{"formula": "D03 Fe3Co", "sg": "Fm-3m", "case": "(111) surface, ending in half a plane of Fe over Fe and Co", "xc": "DFT-r2SCAN", "surface energy [J/m2]": 2.8}
{"formula": "Pb5ZnSe6", "sg": "C2/m", "xc": "DFT-r2SCAN", "volume [Å³/atom]": 28}
{"formula": "zinc oxide", "sg": "F-43m", "case": "Li at the Zn position, in the growth that favours it most", "xc": "r²SCAN with HSE06 band edges", "remark": "further charges may be stable", "formation energy with Fermi level in mid gap [eV]": 0.86}
{"formula": "MgCo3Al2", "sg": "P4/mmm", "xc": "DFT-r2SCAN", "colour CIELAB (L*)": 78, "colour CIELAB (a*)": -2, "colour CIELAB (b*)": 5, "colour CIELAB (C*)": 5}
{"formula": "AgIn5Ga4", "sg": "P4/mmm", "xc": "DFT-r2SCAN", "plasma frequency [eV]": 8.74, "rms Fermi velocity [×10⁵ m/s]": 12.9, "resistivity times mean free path [×10⁻¹⁶ Ω m²]": 8.85, "lowest plasma frequency [eV]": 7.45, "highest plasma frequency [eV]": 9.32, "resistivity times mean free path along best axis [×10⁻¹⁶ Ω m²]": 8.01}
{"formula": "LiScSeTe", "sg": "R3m", "xc": "SCAN+rVV10", "formation energy [eV/atom]": -1.3}
{"formula": "NbVSe4", "sg": "P-6m2", "xc": "r²SCAN+rVV10", "shear modulus [GPa]": 24.1, "Young's modulus [GPa]": 61.0, "Poisson ratio": 0.26, "density [g/cm³]": 5.88, "hydrostatic bulk modulus [GPa]": 35.0, "universal anisotropy index": 4.5}
{"formula": "film of hexagonal Hf5Al3N(10-10) on rock-salt neodymium monosulfide (100)", "xc": "r²SCAN+rVV10", "work of separation [J/m²]": 1.48, "shortest distance across [Å]": 2.76, "contact potential [eV]": 2.26}
{"formula": "ScZr2N2", "sg": "Immm", "case": "(001) surface, ending in Sc over N", "xc": "DFT-r2SCAN", "work function [eV]": 3.0}
{"formula": "FrCuScF6", "sg": "Imma", "xc": "DFT-r2SCAN", "sizes of spin moments (with spin-orbit coupling, Cu) [μB]": 0.77}
{"formula": "ammonium tetrafluoroaluminate", "sg": "P42/mbc", "case": "(102) facet, a half-occupied layer of F termination above HF2, a half-occupied layer of F and 3 H, from the bulk band edges", "xc": "r²SCAN+rVV10", "surface electron affinity [eV]": 1.4}
{"formula": "Mg8Ni2Pd", "sg": "C2/m", "xc": "DFT-r2SCAN", "states at the Fermi level per eV per atom of its element (Ni 3d)": 0.48, "states at the Fermi level per eV per atom of its element (Pd 4d)": 0.13}
{"formula": "La2Nb3O8S2", "sg": "Pnnm", "xc": "DFT-r2SCAN", "electrons per atom (filled shells, La 5d)": 1.1, "band centre from the valence band top (filled shells, La 5d) [eV]": -4.92, "electrons per atom (filled shells, La 4f)": 0.2, "band centre from the valence band top (filled shells, La 4f) [eV]": -4.08, "electrons per atom (filled shells, Nb 4d)": 2.7, "band centre from the valence band top (filled shells, Nb 4d) [eV]": -5.44}
{"formula": "silica", "sg": "C2/c", "case": "temperature: 300", "xc": "Boltzmann equation in PET-MAD, on a structure that the potential relaxed and DFT didn't", "mean lattice thermal conductivity at 300 K by the Boltzmann equation in a learned potential [W/(m K)]": 5.46, "lattice thermal conductivity in its best direction at 300 K by the Boltzmann equation in a learned potential [W/(m K)]": 7.34, "lattice thermal conductivity in its worst direction at 300 K by the Boltzmann equation in a learned potential [W/(m K)]": 4.37, "ratio of the best direction's lattice thermal conductivity to the worst's at 300 K by the Boltzmann equation in a learned potential": 1.68, "mean lattice thermal conductivity with one isotope of each element at 300 K by the Boltzmann equation in a learned potential [W/(m K)]": 5.47, "mean width of the phonons, as a share of their frequency, at 300 K by the Boltzmann equation in a learned potential [%]": 1.30, "experimental value": "SiO2 (amorphous, fused quartz): thermal conductivity = 1.38 W/(m K) (300 K)"}
{"formula": "ordered Sn0.5Ge0.5O2", "sg": "Cmmm", "case": "+2.4% biaxial strain in the (100) plane, other dimensions held", "xc": "CHGNet 0.3.0+D3(BJ) (machine-learned potential)", "energy relative to the unstrained cell [meV/atom]": 16.21, "mean in-plane stress, positive in tension [GPa]": 9.501}
{"formula": "4H-silicon carbide", "case": "vacancy-mediated Ge diffusion on the Si sublattice, -2 charge state, unpaired electrons: 2", "xc": "DFT-HSE06", "migration barrier (within the (0 0 1) plane) [eV]": 3.05, "top of the highest hop in which the guest moves [eV]": 2.88}
{"formula": "Bi12SnO20", "sg": "I23", "case": "N at the O position, site 8c at 0.39 0.39 0.39", "xc": "r²SCAN with HSE06 band edges", "remark": "further charges may be stable", "transition level above valence band (+3/-1) [eV]": 1.30, "transition level below conduction band (+3/-1) [eV]": 2.21}
{"formula": "HfTiInC", "sg": "P-3m1", "xc": "DFT-r2SCAN", "band centre from the Fermi level (filled shells, In 5p) [eV]": -2.66, "electrons per atom (filled shells, C 2p)": 3.3, "band centre from the Fermi level (filled shells, C 2p) [eV]": -3.51}
{"formula": "SrVZnF6", "sg": "P312", "xc": "WC", "largest spin moment on one atom [μB]": 2.685}
{"formula": "KAuS3", "sg": "C2/c", "case": "Cs at the K position, 1 in 6", "xc": "HISS", "calculated widest gap near the Fermi level [eV]": 3.284, "calculated gap between filled and empty levels [eV]": 3.284}
{"formula": "manganese tantalate", "sg": "P-31m", "xc": "r²SCAN+U", "volume [Å³/atom]": 12, "experimental value": "MnTa2O6 (Pbcn): volume = 11.71 Å³/atom (diffraction)"}
{"formula": "BiTh3Te2", "sg": "P-3m1", "xc": "r²SCAN with the coupling to phonons", "Sommerfeld coefficient γ in r2SCAN [mJ/(mol K²)]": 9.08}
{"formula": "Pt7Sb", "sg": "Fm-3m", "xc": "DFT-r2SCAN", "unscreened plasma energy of free electrons [eV]": 3.76, "lowest plasmon [eV]": 23.87, "plasmonic quality −ε1/ε2 at 633 nm": 0.14, "sunlight absorbed by an opaque piece [%]": 32, "daylight through a 10 nm film [%]": 18, "mean interband ε2 from 800 to 2500 nm": 75}
{"formula": "iron(III) fluoride", "sg": "P2221", "xc": "r²SCAN+U", "largest atomic moment [μB]": 4.07, "magnetisation [T]": 0.00, "lead of parallel spins over the best other order [meV per magnetic atom]": -99, "experimental value": "FeF3 (R-3c): saturation magnetisation = 0.00402 T (300 K, weak ferromagnetic moment); FeF3 (pyrochlore, Fd-3m): ordered moment = 3.32 μB (for Fe, neutron diffraction)"}